trigonal HgPd2Cu3 (#164) by DFT (r2SCAN) (remark: doubtful: the cell and its end members may not have kept one structure) => energy of mixing from PdCu and HgCu in the Pm-3m structure -46.14 meV/atom
hexagonal Fr3TeS (#174) by DFT (r2SCAN) => volume 49.5 Å³ per atom
tetragonal lead oxymolybdate (#107) by rev-vdW-DF2 => volume 18.4 Å³ per atom [lab value: Pb2MoO5 (C2/m): volume = 16.98 Å³/atom (diffraction)]
tetragonal ordered Hf0.2Ti0.8C (#87) by DFT (r2SCAN) => lattice constant a 6.951 Å, lattice constant c 4.406 Å, density 6.708 g/cm³, mean distance to the nearest neighbour 2.157 Å, shortest distance between two atoms 2.146 Å
monoclinic (H3O)UO2(HSeO3)(SeO4) (#14) by r2SCAN+rVV10 => electrons per atom (filled shells, Se 4p) 1.8, band centre from the valence band top (filled shells, Se 4p) -5.02 eV, electrons per atom (filled shells, O 2p) 4.7, band centre from the valence band top (filled shells, O 2p) -2.68 eV
hexagonal Tl2ZrSi3O9 (#176) by DFT (r2SCAN) => nearest neighbours (Si–O) 1.60 Å, nearest neighbours (Zr–O) 2.09 Å, nearest neighbours (Tl–O) 2.89 Å
tetragonal CdIn2GeN4 (#121) by HSEsol => volume 13.9 Å³ per atom
triclinic C28H28N2O8 (#2) by r2SCAN+rVV10 => electron mass (at 3° from b) 6.4 m_e, electron mass (at 9° from the normal to the bc plane) 44 m_e
tetragonal CrFePd6 (#123) by DFT (r2SCAN) => net moment 0.00 μB per atom
trigonal KLiRuF6 (#149) by DFT (r2SCAN) => site moments (Ru) 1.20 μB, site moments (F) 0.06 μB
monoclinic Pr2MgGeO6 (#14) by hybrid DFT (HSE06) (remark: 4f levels left out) => calculated band gap 6.21 eV
monoclinic Cs5BaTaP4 (#9) by r2SCAN+rVV10 => mean Bader charge (Cs) 0.69 e, mean Bader charge (Ba) 1.36 e, mean Bader charge (Ta) 1.56 e, mean Bader charge (P) -1.60 e
BaSrBiInO6 (P42/nnm) by DFT (r2SCAN) => field gradient Vzz (Ba) -13.4 ×10²¹ V/m², field gradient's asymmetry (Ba) 0.50, quadrupole coupling size (Ba) 76.3 MHz, highest NQR line (Ba) 39.7 MHz, field gradient Vzz (Bi) 1.07 ×10²¹ V/m², field gradient's asymmetry (Bi) 0.79
monoclinic CaYIrGe2 (#12) by DFT (r2SCAN) => resistivity times mean free path along worst axis 101 ×10⁻¹⁶ Ω m²
tetragonal TiPt9Ga2 (#123) by DFT (r2SCAN) => mean interband ε2 from 800 to 2500 nm 31
monoclinic Mn13Cr3O32 (#12) by r2SCAN+U shifted to the HSE06 gap => calculated onset above band gap 0.22 eV, direct absorption at 589 nm 0.00 per μm, efficiency of an ideal solar cell 0.5 μm thick by direct absorption 14.6 %
trigonal Hf3Zr3AuSb2 (#157), Bi_Sb, 1 in every 6 substituted by DFT (r2SCAN) => lattice constant a 7.761 Å, lattice constant c 3.793 Å, mean distance from the doped site to its 9 nearest neighbours 3.034 Å, change in volume per atom 0.587 %
monoclinic Cd2Sn2SbP3 (#5), p-type conduction by HSE06 + spin-orbit coupling => highest power factor over relaxation time (300 K) 8.4 ×10¹⁰ W/(m K² s), highest power factor over relaxation time (600 K) 30 ×10¹⁰ W/(m K² s), highest power factor over relaxation time (900 K) 54 ×10¹⁰ W/(m K² s)
SrSnBi2 (P4/mmm) by r2SCAN+rVV10 => electrons per atom (filled shells, Sn 5s) 1.8, band centre from the Fermi level (filled shells, Sn 5s) -6.86 eV, electrons per atom (filled shells, Sn 5p) 2.6, band centre from the Fermi level (filled shells, Sn 5p) -2.54 eV, electrons per atom (filled shells, Bi 6s) 1.9, band centre from the Fermi level (filled shells, Bi 6s) -10.94 eV
orthorhombic KSrNb2O6F (#71), conduction electrons by HSE06 + spin-orbit coupling => Seebeck coefficient at 900 K (doping 1e+18 per cm³) -632 μV/K, Seebeck coefficient at 900 K (doping 1e+19 per cm³) -434 μV/K, Seebeck coefficient at 900 K (doping 1e+20 per cm³) -237 μV/K, Seebeck coefficient at 900 K (doping 1e+21 per cm³) -61 μV/K
orthorhombic CaNbO3, neutral V_Ca, Ca-rich by DFT (r2SCAN) => defect formation energy 2.01 eV
orthorhombic LiBaLaSe3 (#63) by hybrid DFT (HSE06) => calculated least direct gap 2.63 eV, calculated band gap with spin-orbit coupling 2.33 eV, calculated least direct gap with spin-orbit coupling 2.58 eV
Pnma NdRhO3 (001)/Amm2 BaTiO3 (010) interface by r2SCAN+rVV10 => work of separation 3.09 J/m², shortest distance across 2.03 Å
hexagonal Nb4MoS8 (#194) by DFT (r2SCAN) => elastic constant (C11) 211 GPa, elastic constant (C12) 60.6 GPa, elastic constant (C13) 42.4 GPa, elastic constant (C33) 149 GPa, elastic constant (C44) 61.9 GPa